DFT results

- Cs2AuBr (P4/mmm): r2SCAN meta-GGA harmonic mean of the directional hole effective masses 0.610 mₑ
- hexagonal Ca₂CuZn₂P₃ (P6₃/mmc): r2SCAN meta-GGA theoretical density 4.07 g/cc, decomposition energy ΔE_d (compound minus competing phases) -1 meV per atom, E_coh 3.55 eV per atom
- MnCrB8 (P2/m): HSEsol volume per atom 7.0 A^3/atom
- trigonal Y₂ScGa₆ (P-31m), neutral scandium monovacancy, 54-atom cell, μ_i = μ_i(pure element): PET-OMat-S (machine-learned potential) E_form 2.63 eV
- Mg4Rh2In3 (C2/m): r2SCAN meta-GGA real part of the dielectric function at 633 nm -3.8, imaginary part of the relative permittivity at 633 nm 14
- CoTi3Sn2(PO4)6 (P1): r2SCAN+U and HSE06 wavenumber of the most intense infrared band 980 cm⁻¹, maximum IR mode intensity 3344 km/mol, sum of IR intensities 48601 km/mol, highest polar longitudinal optical phonon frequency 1259 cm⁻¹
- monoclinic Y₆GeAs₂S₃ (C2/m): r2SCAN meta-GGA unscreened Drude plasma energy 4.28 eV, unscreened plasma energy (minimum over polarisation directions) 4.21 eV, lowest plasmon energy 16.84 eV, solar absorptivity of the opaque material 61 %, visible transmittance T_vis at a film thickness of 10 nm 56 %, bandwidth of hyperbolic dispersion 0.00 eV
- cubic ZrPtAuIn (F-43m): r2SCAN meta-GGA optical absorption per unit volume of a small spherical particle in water between 400 and 700 nm 17 μm²/μm³, optical absorption per unit volume of a small spherical particle in water between 700 and 1350 nm 5.7 μm²/μm³
- trigonal CaZn₂P₂ (P-3m1): r2SCAN meta-GGA effective mass of holes in the a–b plane 0.31 mₑ, m_h* (∥ c) 0.66 mₑ
- cubic GaV₄S₈ (F-43m): revPBE magnetic moment per atom 0.38 μB/atom; vs observed: saturation moment per atom = 0.062 μB
- Ta₂C (10-10) with a Nb₅B₆ (010) overlayer: r2SCAN+rVV10 work of interfacial separation 5.22 J m⁻², smallest cross-interface atomic separation 2.42 Å, contact potential difference Φ(Nb₅B₆) − Φ(Ta₂C) 0.371 eV
- trigonal RbSm₃Hf₄Sb₂Te₂O₂₄ (P-3): r2SCAN meta-GGA compression modulus 92 GPa
- c-hafnium(IV) nitride, -1.2% [111] uniaxial strain: r2SCAN meta-GGA harmonic mean of the directional hole effective masses 0.541 mₑ, E_strain 1.401 meV per atom, tension-positive uniaxial stress -3.541 GPa
- monoclinic yttrium pyrogermanate (C2/m), free holes: r2SCAN+SOC thermopower at 900 K for a doping level of 1e+18 cm⁻³ 843 μV K⁻¹, thermopower at 900 K for a doping level of 1e+19 cm⁻³ 645 μV K⁻¹, thermopower at 900 K for a doping level of 1e+20 cm⁻³ 447 μV K⁻¹, thermopower at 900 K for a doping level of 1e+21 cm⁻³ 251 μV K⁻¹
- rhombohedral ordered ZnS₀.₈Te₀.₂ (R3m): PET-MAD-S 1.6 (machine-learned potential) volume per atom 21.3 A^3/atom
- monoclinic Hf₃VO₈ (C2/m): GGA-PBEsol near-Fermi-level density of states (DOS, window half-width ≈ 0.4 eV) 0.299 states/eV per atom, DOS spin polarization near E_F 98.43 %, maximum site-projected spin moment 0.864 μB
- YScPd2Ga2 (P-3m1): r2SCAN meta-GGA Y 4d partial density of states at the Fermi level per eV per Y atom 0.57, Sc 3d partial density of states at the Fermi level per eV per Sc atom 0.68, Pd 4d partial density of states at the Fermi level per eV per Pd atom 0.21, Ga 4s partial density of states at the Fermi level per eV per Ga atom 0.023, Ga 4p partial density of states at the Fermi level per eV per Ga atom 0.60
- triclinic Po₃Se₄S₂ (P1): r2SCAN+D3(BJ) average S nearest-neighbor distance 2.257 Å
- monoclinic VMn₄Ga (C2/m): r2SCAN meta-GGA g(E_F) 0.47 per eV per atom
- RuSn (P213): r2SCAN meta-GGA volume per atom 17.1 A^3/atom
- monoclinic Hf₂(AsO₄)₂(SO₄) (Cc), (010) facet, terminated by half a layer of Hf, with O, 3 O, 2 O, 2 O, AsS, 3 O and O beneath: r2SCAN meta-GGA computed surface band gap 3.40 eV
- monoclinic aluminium telluride (Cc): r2SCAN meta-GGA softest optical mode frequency at q = 0 (negative if unstable) 45.62 cm⁻¹, mean clamped-ion dielectric constant 7.094, static refractive index n(0) averaged over directions 2.663
- Ba2LuRuO6 (Fm-3m): r2SCAN+SOC magnetocrystalline anisotropy constant 0.12 MJ/m³, E_MCA 0.10 meV per magnetic atom
- tetragonal MnPd₅Zn₄ (P4/mmm): r2SCAN meta-GGA per-atom electron population of the occupied Mn(3d) states 5.4, manganese 3d band centre (filled states only, Fermi level at zero) -3.52 eV, per-atom electron population of the occupied Pd(4d) states 9.5, palladium 4d band centre (filled states only, Fermi level at zero) -3.35 eV, per-atom electron population of the occupied Zn(3d) states 10, zinc 3d band centre (filled states only, Fermi level at zero) -7.49 eV
- rutile SnO2 (P42/mnm): r2SCAN meta-GGA linear thermal expansion coefficient α_a at room temperature 3.2 10⁻⁶/K, coefficient of linear thermal expansion (CLTE) parallel to b at room temperature 3.2 10⁻⁶/K, α_c(300 K) 3.9 10⁻⁶/K; vs observed: linear thermal expansion coefficient = 4 10⁻⁶/K (in the basal plane, 295 K), linear thermal expansion coefficient = 3.9 10⁻⁶/K (cassiterite, along c, 313 K)
- orthorhombic CaLaAgSe₃ (Cmcm): r2SCAN+rVV10 enthalpy of formation -1.72 eV per atom
- orthorhombic WPd₂Pt₃ (Cmmm): r2SCAN meta-GGA g(E_F) 0.59 per eV per atom
- tetragonal Ni₁₂AlSn₃ (P4/mmm): r2SCAN meta-GGA net μ_spin (SOC) 1.11 μB per formula unit
- tetragonal LaIr₄Ge₆ (I-42m): r2SCAN meta-GGA (remark: metallic, and in good metals electrons carry most of the heat) Pugh ratio (K/G) 2.39, longitudinal speed of sound 4.75 km/s, shear-wave speed c_s 2.46 km/s, average acoustic velocity 2.76 km/s, θ_D 312 K, theoretical minimum κ_L 0.78 W/(m K)
- CaNiRhP2 (I-4m2): r2SCAN meta-GGA logarithmic derivative of the magnetic moment with respect to volume 5.67, bulk modulus of elasticity 133 GPa
- YAu2ZnAl (I-4m2): r2SCAN meta-GGA density of states at the Fermi level with spin-orbit coupling 0.47 per eV per atom
- monoclinic Mg₈Rh₂Pt (C2/m): r2SCAN meta-GGA ε_2^inter(3 eV) 10, ε_2^inter(5 eV) 4.3